DFT results

With r²SCAN+rVV10, we obtain for LaCuSb2 in P4/nmm an energy above hull of 0.0 meV/atom, a cohesive energy of 4.33 eV/atom, a states at Fermi level of 0.36 per eV per atom, an unenhanced Sommerfeld coefficient of 3.40 mJ/(mol K²), a density of 7.49 g/cm³ and a formation energy with spin-orbit coupling of -0.846 eV/atom. Experiment gives it a Sommerfeld coefficient of 4.64 mJ/(mol K²) (by relaxation calorimetry, on a single crystal).